Calculated properties

1. CrMnSi2 (P21): r2SCAN nearest neighbours (Mn–Si) 2.31 Å, nearest neighbours (Cr–Si) 2.32 Å
2. HfPd6Cu5 (Cmmm): r2SCAN permittivity at 633 nm (ε1) -1.5, permittivity at 633 nm (ε2) 24
3. MnAmOTe2 (C2/m): r2SCAN states at the Fermi level 0.71 per eV per atom
4. NbW4S8Se2 (Cm), 2D sheet, 1 layer thick: r²SCAN+rVV10 cleavage energy 0.39 J/m2
5. La3TiBi5 (P63/mcm): r2SCAN volume 30.1 Å³/atom; vs expt.: volume 29.26 Å³/atom (293 K, diffraction)
6. orthorhombic dicalcium germanide, Ga at the Ge position: r²SCAN with HSE06 band edges transition level above valence band (0/-1) 0.24 eV, transition level below conduction band (0/-1) 0.50 eV
7. KCrP2S7 (C2): r2SCAN largest spin moment within a sphere 2.72 μB
8. LaBS3 (C2/m): r2SCAN electrons per atom (filled shells, La 5d) 1.6, electrons per atom (filled shells, La 4f) 0.2, band centre from the valence band top (filled shells, La 4f) -1.51 eV, electrons per atom (filled shells, B 2p) 2.3, electrons per atom (filled shells, S 3p) 4.5, band centre from the valence band top (filled shells, S 3p) -2.61 eV
9. Rb3Mg2SnF9 (P-3m1): r2SCAN energy above hull 59 meV/atom, cohesive energy 4.33 eV/atom, density 4.27 g/cm³, formation energy with spin-orbit coupling -3.201 eV/atom
10. t-selenium: r²SCAN+D3(BJ) lowest optical phonon at the zone centre (negative if imaginary) 106.6 cm⁻¹, mean lattice thermal conductivity at 300 K 2.081 W/(m K), lattice thermal conductivity along the c axis at 300 K 4.573 W/(m K), mean lattice thermal conductivity at 300 K with a single isotope of each element 2.120 W/(m K); vs expt.: thermal conductivity 2.04 W/(m K) (hexagonal, 298 K), thermal conductivity 4.52 W/(m K) (gray, along c, 300 K)
11. Ca3Sn (P63/mmc): r2SCAN electrons per atom (filled shells, Sn 5s) 1.7, band centre from the Fermi level (filled shells, Sn 5s) -7.42 eV, electrons per atom (filled shells, Sn 5p) 4.5, band centre from the Fermi level (filled shells, Sn 5p) -2.02 eV
12. Zr4NiGe (I422): PBEsol lowest optical phonon at the zone centre (negative if imaginary) 65.34 cm⁻¹, resistivity from phonons at 300 K (in the basal plane) 128.2 μΩ cm, resistivity from phonons at 300 K (along c) 68.65 μΩ cm, electron-phonon coupling constant λ 0.682, electrons' mean free path at 300 K 1.688 nm
13. CaMgTi4O10 (Amm2): vdW-DF-cx (remark: doubtful: it includes the strain energy of another functional's geometry) energy of formation -3.17 eV/atom
14. BaSi4O9 (P-6c2), La at the Ba position: r²SCAN with HSE06 band edges unpaired electrons (charge +1) 0.00, unpaired electrons (charge 0) 1
15. Fm-3m LaTe(100)/Fm-3m SnTe(100): r²SCAN+rVV10 shortest distance across 3.35 Å, interface dipole -0.794 eV
16. Cr4Al (I4/m), no spin: r2SCAN density 6.60 g/cm³, cohesive energy 3.38 eV/atom, states at Fermi level 0.61 per eV per atom
17. CuPdO2 (Pmna): r2SCAN mean phonon frequency (Cu) 212 cm-1, mean phonon frequency (Pd) 201 cm-1, mean phonon frequency (O) 489 cm-1
18. MgHf(BO3)2 (R-3): a hybrid's calculation of manganese's light (HSE06 ΔSCF on r²SCAN+U's structure, scaled to measurement) energy of Mn²⁺'s emission 1.98 eV
19. CrB-type zirconium monosilicide, +3% equibiaxial strain in (010), other strain components zero: r2SCAN lowest optical phonon at the zone centre (negative if imaginary) 135.4 cm⁻¹
20. Imm2 Cu2SnTe3(010)/I4/mmm Ca4Bi2O(001): r²SCAN+rVV10 shortest distance across 2.81 Å, interface dipole 0.861 eV
21. TlHS4 (P-1): r²SCAN with spin–orbit coupling r2SCAN gap with the coupling 1.77 eV
22. NbTa3B4 (Pmm2): r2SCAN volume 11.3 Å³/atom
23. HfRuAl5 (P4/mmm): r2SCAN electrons per atom (filled shells, Hf 5d) 3.4, band centre from the Fermi level (filled shells, Hf 5d) -2.74 eV, electrons per atom (filled shells, Ru 4d) 7.8, band centre from the Fermi level (filled shells, Ru 4d) -2.82 eV, electrons per atom (filled shells, Al 3p) 2.0, band centre from the Fermi level (filled shells, Al 3p) -3.81 eV
24. MgIn4 (P4/mmm): r2SCAN states at the Fermi level per eV per atom of its element (In 5s) 0.13, states at the Fermi level per eV per atom of its element (In 5p) 0.30